CaLa$_3$Ag$_4$ (P4/mmm, No. 123) by r2SCAN meta-GGA -> mean atomic volume 27.1 Å³/atom
LaTaO$_4$ (P2/c, No. 13) by r2SCAN meta-GGA -> mean atomic volume 13.8 Å³/atom [experiment: LaTaO4 (Cmc21): volume = 13.61 Å³/atom (diffraction)]
V$_2$CuS$_4$ (Imm2, No. 44) by r2SCAN meta-GGA -> mean atomic volume 18.2 Å³/atom
Y$_2$MnIr$_4$Si$_3$ (P$\bar{4}$m2, No. 115) by r2SCAN meta-GGA -> mean atomic volume 16.8 Å³/atom